Calculated properties

MgCuZn2Se4 in I-42m, +2% uniaxial strain along [100]; PBEsol (remark: doubtful: the average over energy may be far from the value at the Fermi level itself, and can even change the other way); density of electronic states g(E) within roughly 0.2 eV on either side of the Fermi level: 0.612 states/eV per atom
Ni₆FeHf in P4/mmm, +2% uniaxial strain along [001]; OFR2; theoretical bandgap: 0.0 eV
PbSeO₄ (lead(II) selenate) in P2₁/c; r2SCAN; theoretical bandgap: 4.1 eV; vs expt.: band gap = 4.3 eV (powder, diffuse reflectance)
Ga₆Ca₅O₁₄ in Cmc2₁, at 600 K; r2SCAN; a-axis κ_ph within one 100 nm crystallite: 1.5 W/(m K); lattice contribution to the thermal conductivity along b within one grain of size 100 nm: 1.4 W/(m K); c-axis κ_ph within one 100 nm crystallite: 1.4 W/(m K)
MgAl2SiF12 in R-3; HSE06; theoretical bandgap: 9.3 eV
non-crystalline B₀.₃₃₇C₀.₆₆₃:H (5 at.% H, 2.732 g/cm3); r2SCAN+rVV10 (remark: a learned potential made the glass; the glass is under strong stress); Cahill-Pohl lower limit to the thermal conductivity at room temperature: 1.9 W/(m K); high-temperature minimum thermal conductivity (Cahill model): 4.6 W/(m K); longitudinal wave velocity: 13.7 km/s; transverse acoustic velocity: 7.98 km/s
Al₄ZnAs₄S in R3m, -3.6% biaxial strain in the (0001) plane; GW (G₀W₀@r2SCAN); theoretical bandgap: 1.8 eV
HfTeSe in P3m1; r2SCAN+rVV10; ε_2^inter(0.5 eV): 0.00; ε_2^inter(0.75 eV): 0.01; ε_2^inter(1 eV): 2.8; ε_2^inter(1.25 eV): 7.2; ε_2^inter(1.5 eV): 15; ε_2^inter(2 eV): 17
Mo₁₃Ti₃ in Amm2; r2SCAN; stiffness coefficient c44: 137 GPa; stiffness coefficient c55: 87.7 GPa; stiffness coefficient c66: 82.2 GPa
Zn₂Ba₂As₂O in C2/m, at 300 K; r2SCAN; κ_L along a: 2.6 W/(m K); lattice thermal conductivity along [010]: 3.0 W/(m K); phonon thermal conductivity parallel to c: 2.0 W/(m K)
non-crystalline HfScMgOx (Hf:Sc:Mg = 82:13:5); r2SCAN+rVV10 (remark: a learned potential made the glass); mass density ρ_m: 8.699 g/cm3; Young's modulus (Y): 152.346 GPa; average coordination number of the cations: 6.325; avg. bond length: 2.104 angstrom; energy of formation from the elements: -3.715 eV/atom
NpAcNa₂Cl₈ in P2/m; r2SCAN+rVV10; energy above the hull (EAH): 60 meV/atom; E_coh: 4.28 eV/atom; mass per unit volume: 4.16 g/cm3; formation enthalpy with spin-orbit coupling: -2.452 eV/atom
Sc2VMoO6 in R3; r2SCAN+U; total magnetic moment per atom: 0.0 μB per atom
Lu₂O₂(CO₃) (lutetium dioxycarbonate) in Cmcm; r2SCAN + SOC; spin splitting of the valence band: 0.00 meV; valence-band spin-splitting coefficient α: 0.00 eV Å; spin splitting of the conduction band: 0.00 meV; conduction band spin splitting parameter α_c: 0.00 eV Å
Ba₂BO₃Br in P3̄m1, at 600 K; r2SCAN; phonon frequency below which 50% of the heat is carried: 34 cm^-1; phonon frequency below which 90% of the heat is carried: 116 cm^-1
MgIr2Sn2 in P-3m1, +1.5% biaxial strain in the (11-20) plane, other dimensions held; PET-OMat-S (machine-learned potential); frequency of the lowest Γ-point optical mode (negative values denote imaginary frequencies): 65.49 cm^-1